Simulation summary

Calculations on Ca9In10Si12O48 [F222] with HSE06 yield a calculated smallest direct band-gap energy Eg,dir of 4.53 eV.
Calculations on MnInCrO4 [Imma] (at 300 K) with r²SCAN+U yield a cutoff frequency for 50% of the phonon heat transport of 60 cm⁻¹ and a cutoff frequency for 90% of the phonon heat transport of 161 cm⁻¹.
With r2SCAN, we obtain for amorphous Te60Ge21Si19 (remark: a learned potential made the glass) a total dielectric constant (electronic + ionic) of 17.173.
Calculations on RaAgAmS3 [C2/m] with r²SCAN+rVV10 yield a volume of 25.9 Å³/atom.
With r2SCAN, we obtain for Ca2LaSbO6 [P2_1/c] an electronic part of the relative permittivity (εel) of 3.80, an ionic permittivity of 28.1, a refractive index of 1.95, a birefringence δ of 0.047, a sub-gap reflectivity R of 0.103 and an electronic polarizability volume of 16.1 Å³ per formula unit.
Calculations on strontium oxide [P6_3/mmc] (started as wurtzite) with WC yield a heat of formation of -2.89 eV per atom. In the lab, SrO (Fm-3m) shows a formation enthalpy of -592 kJ/mol (298 K, Kubaschewski thermochemical tables).
With r2SCAN, we obtain for SrZr3N4 [P6_3/mmc] a shear modulus of 137 GPa, a Young's modulus E of 336 GPa, a Poisson's ratio of 0.23, a D_calc of 6.57 g/cc, a K of 204 GPa and a universal anisotropy index A^U of 0.01.
Calculations on BaPr2CuO5 [P4/mbm] with r²SCAN+U yield a spin splitting between the valence band edges of 0.68 eV and an onset of opposite-spin states above the bottom of the conduction band of 0.63 eV.
Calculations on titanium arsenide [P6_3/mmc] with r2SCAN yield a D_calc of 5.90 g/cc, an energy relative to competing phases of -156 meV per atom, an E_coh of 4.84 eV per atom and a density of states at the Fermi level of 0.47 per eV per atom.
Calculations on a Ga2AsP (112) [P-4m2] [zincblende (110)]/Si3Ge (112) [P-4m2] [diamond structure (110)] stack with HSE06 (remark: not checked against measurements) yield a valence band lineup (Ga2AsP measured from Si3Ge) of -0.33 eV and a conduction band lineup (Ga2AsP measured from Si3Ge) of 0.60 eV.
Calculations on ordered InAs0.25Sb0.75 [I-42m] with r2SCAN yield a bulk modulus B0 of 46 GPa.
Calculations on Sm2CoMnO6 [P21/c] with r²SCAN+U yield a Co-site Vzz of 10.7 ×10²¹ V/m², an EFG asymmetry (Co) of 0.24, a Co quadrupolar coupling magnitude of 108 MHz, a position of the highest-frequency peak in the cobalt NQR spectrum of 23.1 MHz, a Mn-site Vzz of 0.96 ×10²¹ V/m² and an EFG asymmetry (Mn) of 0.52.
Calculations on Ti2BeB3 [Imma] with r2SCAN yield a calculated Eg of 0.00 eV.
Calculations on SrAsO3 [P1] with r2SCAN yield an electron effective mass for density of states calculations of 1.1 m₀, an electron effective density of states (Nc) at 300 K of 3e+19 per cm³, an energy separation between the two lowest conduction bands of 1.53 eV, an effective hole mass of 5.8 m₀, an effective hole mass for density of states calculations of 12 m₀ and a valence-band effective DOS at 300 K of 1.1e+21 per cm³.
With r²SCAN+rVV10, we obtain for C10H8CuN2O6V2 [P-1] a bulk modulus B0 of 26 GPa.
Calculations on C10H20N4O3 [P-1] with r²SCAN+rVV10 shifted to the HSE06 gap yield an index of refraction at 589 nm for light polarized 16° from the c-axis of 1.57, a 589 nm refractive index along an indicatrix axis inclined at 36° to a of 1.65 and a 589 nm refractive index along an indicatrix axis inclined at 34° to b of 1.68.